crystal & space group & case & functional & result & lab value \\
\hline
orthorhombic Li₄CoO₄ & Cmcm & - & DFT-PBE & magnetic moment per atom 0.00 μB per atom & - \\
rhombohedral K₄HgAs₂ & R3̄m & temperature: 300 & r²SCAN+rVV10 & κL along the highest-κ direction at 300 K (r2SCAN, BTE) 1.16 W/(m·K); lattice thermal conductivity along the least conductive direction at 300 K (BTE, r2SCAN) 1.15 W/(m·K); κph anisotropy ratio (max/min, 300 K, r2SCAN-BTE) 1.01; directionally averaged lattice thermal conductivity κl at 300 K for a monoisotopic composition (Peierls–Boltzmann equation, r2SCAN) 1.16 W/(m·K); mode-averaged phonon linewidth normalized by frequency at 300 K in r2SCAN with van der Waals corrections 3.6 %; off-diagonal share of the phonon thermal conductivity at 300 K (r2SCAN including dispersion interactions) 9 % & - \\
orthorhombic Sb₂Se₃ & Pnma & free-standing 2D crystal, layer count 2 & rev-vdW-DF2 & cleavage energy 0.45 J/m2 & - \\
hexagonal CrN & P6₃/mmc & - & DFT (r2SCAN) & hole effective mass in the heaviest direction 2.87 m0; splitting between the top two valence bands at the VBM 0.04 eV; smallest splitting between the lowest and next conduction bands near the conduction band minimum 0.00 eV; minimum VB1–VB2 splitting over states near the VBM 0.00 eV & - \\
rhombohedral KNbO₃ & - & -0.75% (0001) biaxial strain & LAK & me* 1.05 m0 & - \\
rhombohedral ordered Ga₀.₅Al₀.₅P & R3m & - & PBEsol on HSE06 bands+SOC & one-third of the trace of the electron mobility tensor at 300 K 304.2 cm2/V·s; basal-plane electron mobility at 300 K 282.3 cm2/V·s; electron mobility μe in the c direction at 300 K 348.1 cm2/V·s; Tr(μh)/3 at T = 300 K 146.5 cm2/V·s; basal-plane hole mobility at 300 K 159.7 cm2/V·s; hole mobility parallel to c at T = 300 K 120.1 cm2/V·s & - \\
cubic Rb₂SiF₆ & Fm3̄m & - & DFT (r2SCAN) & average volume per atom 16.5 Å³ per atom & - \\
triclinic Cd₃Sb₅O₁₄ & P1 & - & DFT (r2SCAN) & average volume per atom 13.0 Å³ per atom & - \\
orthorhombic NaBa₂O & Cmme & wavelength: 633, thickness: 10 & r²SCAN+rVV10 & colour coordinate a* 6; b* value 18; C* 19; integrated solar absorptance A_sol of an optically flat surface 46 %; T_vis (daylight, 10 nm thick film) 81 %; spectral width of the hyperbolic region 0.00 eV & - \\
tetragonal Ba₂VO₄ & I4/mmm & double counting: following, kelvin: 600 & PBEsol+DMFT at 600 K & percentage of magnetic-ion-derived states at the poorer edge of the DMFT gap Eg, reported as 0 if Eg is zero or set by a wide band 80 % & - \\
fluorite-type SiO₂ & - & - & HSE06@PBE & theoretical direct gap Eg,dir 3.616 eV & SiO2 (P42/mnm): optical gap 8.75 eV (single crystal, 290 K, optical absorption threshold) \\
tetragonal LiTlSb₂ & P4/mmm & - & DFT (r2SCAN) & average volume per atom 25.7 Å³ per atom & - \\
orthorhombic InBr & Cmcm & - & DFT (r2SCAN) & me* 0.25 m0 & - \\
tetragonal Au₃Zn & I4/mmm & - & r²SCAN, from the optical spectrum & intraband plasma frequency 6.85 eV & - \\
FeGeSe2 & Pc & - & DFT (r2SCAN) & formation energy -0.27 eV atom⁻¹ & - \\
MnF3 & C2/c & - & r²SCAN+U & theoretical smallest valence-to-conduction band separation at the same k-point 0.65 eV & - \\
full-Heusler Fe2NbAl & Fm-3m & - & PBEsol, at 300 K with vibrations & finite-temperature volume V at 300 K (DFT-PBEsol, vibrations included) 12.61 Å³ per atom & - \\
rhombohedral Mg₉Se₈Br₂ & R3̄m & - & DFT (r2SCAN) & high-frequency dielectric constant ε∞ 5.14 & - \\
tetragonal MnNi₂Cu₂ & I4/mmm & - & DFT-PBEsol & mass density 9.10 g/cm3; Fermi-level density of states 1.03 per eV per atom & - \\
cubic ThPd₃ & Pm3̄m & - & DFT-PBE & magnetic moment per atom 0.00 μB per atom & - \\
tetragonal TaMo₄ & I4/mmm & - & DFT (r2SCAN) & ⟨ε2^inter⟩ (λ = 800–2500 nm) 48.1; mean absorption cross section per unit volume of a small sphere in water at wavelengths from 700 to 1350 nm 3.7 μm² per μm³; mean absorption cross section per unit volume of a small sphere in water at wavelengths from 400 to 700 nm 9.7 μm² per μm³ & - \\
trigonal RuNbN₂ & P3̄m1 & - & DFT (r2SCAN) & density of electronic states g(E) within roughly 0.2 eV on either side of the Fermi level 0.552 states/eV per atom & - \\
rhombohedral Li₂TaVO₆ & R3 & - & r²SCAN, at 0 K, by one route & spontaneous electric polarisation (Ps) 101.1 μC/cm2 & - \\
monoclinic FeCl₃ & Cm & - & r²SCAN+rVV10 & magnetic moment per atom 0.00 μB per atom & - \\